Calculated properties

Crystal & Symmetry & Case & Functional & Remark & Result & experiment \\
\hline
In5GaP4Sb2 & Cm & Al substituting for In (site 2 of 5), 1 in 15 & PET-MAD-S 1.6+D3(BJ) (machine-learned potential) & - & substitution energy E_sub -0.4 eV & - \\
SrSnSe2 & Cm & - & r2SCAN+SOC & The undoped crystal's own electrons and holes change the coefficient by 10 μV/K or more up to 10¹⁸ per cm³ at 600 K and up to 10¹⁹ at 900 K, and the second set's often at heavier doping and lower temperature too. Those values hang on the gap, and on giving electrons and holes the same relaxation time. r2SCAN usually makes a gap too narrow. HSE06 gives these bands a gap of 0.62 eV & equilibrium electron-hole pair density of the undoped crystal at 300 K 2.8e+14 per cm³; equilibrium electron-hole pair density of the undoped crystal at 600 K 1.1e+17 per cm³; equilibrium electron-hole pair density of the undoped crystal at 900 K 1.1e+18 per cm³ & - \\
F7 Li4 Ti1 & Imm2 & - & r2SCAN+U & - & spontaneous magnetization 0.081 T & - \\
CuC4N2H4Cl2 & C2/m & - & r2SCAN+rVV10 & - & in-plane effective electron mass m*_e,∥ 9.5 m0; electron DOS effective mass 9.2 m0; effective density of states in the conduction band at 300 K 7e+20 per cm³; energy separation to the next conduction band of the same spin 0.40 eV; valence-band hole effective mass 5.7 m0; in-plane effective mass of holes 5.9 m0 & - \\
Pr1 Rh2 Sn4 & Pnma & (100) face, slab: large & DFT (r2SCAN) & - & r²SCAN adsorption energy of CO -1.222 eV & - \\
Ga2 Ir1 O6 & Pnnm & - & DFT-PBEsol & - & E_form -1.3 eV atom⁻¹ & - \\
B2 Cs3 O6 Y1 & P-3m1 & - & hybrid DFT (HSE06) & - & calculated minimum direct band gap 4.35 eV; calculated SOC-corrected band gap 4.36 eV & - \\
amorphous Ag11Ge6Te83 & - & - & r2SCAN+rVV10 & a learned potential made the glass & mass density (ρ) 6.147 g/cm³; elastic modulus (E) 24.564 GPa; average number of nearest neighbors per atom 2.968; average bond length d_avg 2.840 angstrom; energy of formation ΔE_f 0.082 eV atom⁻¹ & - \\
C16H10F10KNO & P-1 & - & r2SCAN+rVV10 & - & E_form -0.6 eV atom⁻¹ & - \\
calcium metagermanate wollastonite & P-1 & (01-1) face, top layer O, then O and O, from the bulk band edges & hybrid DFT (HSE06) & - & surface ionization energy 8.3 eV & - \\
pyrite-type NiAs2 & Pa-3 & - & DFT (r2SCAN) & - & volume-normalized absorption cross section of a small nanosphere in water (400–700 nm) 7.4 μm²/μm³; volume-normalized absorption cross section of a small nanosphere in water (700–1350 nm) 2.2 μm²/μm³ & - \\
Bi2 Cs2 Pd1 & Cmcm & - & r2SCAN+rVV10 & - & shear modulus G 8.2 GPa; elastic modulus (E) 21.2 GPa; transverse contraction ratio 0.29; calculated density 6.58 g/cm³; K 16.5 GPa; elastic anisotropy (universal index) 0.58 & - \\
skutterudite-type NiSb3 & - & - & DFT (r2SCAN) & - & nickel electric field gradient (V_zz) -1.55 ×10²¹ V/m²; Ni quadrupolar asymmetry parameter η_Q 0.00; abs(C_Q) for Ni 6.07 MHz; maximum nickel nuclear quadrupole resonance (NQR) frequency 3.03 MHz; antimony electric field gradient (V_zz) -10.0 ×10²¹ V/m²; Sb quadrupolar asymmetry parameter η_Q 0.85 & - \\
Pd8 Sc1 & I4/mmm & - & DFT (r2SCAN) & - & D(E_F) 1.11 per eV per atom & - \\
Ba1 O8 Si3 Zn1 & P-1 & - & DFT (r2SCAN) & - & bulk modulus B_0 82 GPa & - \\
Cu2 P1 Ti1 & I4_1/amd & - & DFT (r2SCAN) & - & total magnetic moment per atom 0.0 μ_B/atom & - \\
β-ruthenium tetraphosphide & - & - & DFT (r2SCAN) & - & cell length a 4.731 angstrom; b-axis lattice constant 7.167 angstrom; cell length c 7.544 angstrom; lattice angle α 111.09 deg; unit-cell angle β 90.39 deg; γ 100.51 deg & a = 4.713 Å (diffraction, on the paper's own axes) \\
Bi4 Se1 Te5 & C2/m & - & r2SCAN+rVV10 & - & mean atomic volume 35 Å³/atom & - \\
amorphous Hf18.18Si18.18N18.18O45.45 & - & Nb at the Hf position (NbHf), site-averaged, E_F at the VBM, referenced to bcc Nb and hcp Hf & DFT (r2SCAN) & the same calculation in HSE06 failed its lab check in oxides; a learned potential made the glass & E_form for charge state +1 0.73 eV; E_form for charge state 0 3.03 eV; E_form for charge state -1 5.98 eV & - \\
Mn2 Ru1 Si1 & F-43m & - & DFT (r2SCAN) & - & orientation-averaged linear CTE (1000 K) 14.6 10⁻⁶/K & - \\
Laves phase CsBi2 & Fd-3m & - & DFT-PBEsol & - & E_form -0.3 eV atom⁻¹ & - \\
Bi1 F11 Y2 & Ibam & - & DFT (r2SCAN) & - & calculated minimum direct band gap 1.99 eV; calculated SOC-corrected band gap 1.99 eV & - \\
Fe1 Ir3 & Cmcm & ε_biax = -1% in the (001) plane & PBEsol+DMFT & - & maximum PM-phase persistent d-shell moment 0.905 μB; largest instantaneous d-shell magnetic moment 2.062 μB; quasi-particle mass in units of the bare band mass 1.446 & - \\
VRhPdZn & P4mm & - & DFT (r2SCAN) & - & palladium electric field gradient (V_zz) 2.74 ×10²¹ V/m²; Pd quadrupolar asymmetry parameter η_Q 0.03; abs(C_Q) for Pd 43.7 MHz; maximum palladium nuclear quadrupole resonance (NQR) frequency 13.1 MHz; zinc electric field gradient (V_zz) -0.83 ×10²¹ V/m²; Zn quadrupolar asymmetry parameter η_Q 0.30 & - \\